Calculated properties

At the DFT-r2SCAN level, Zr2YLaO7 (space group Imma) shows a volume of 14 Å³ per atom.

At the r²SCAN+rVV10 level, C11H12CoN2O4 (space group P-1) shows a volume of 9 Å³ per atom.

According to DFT-r2SCAN, SnRh2Nb2Ge (space group Pm) has a volume of 19 Å³ per atom.

According to DFT-r2SCAN, Mn6ZrGe6 (space group P6/mmm) has a volume of 14 Å³ per atom. In experiments on it, the volume is 14.27 Å³/atom (diffraction).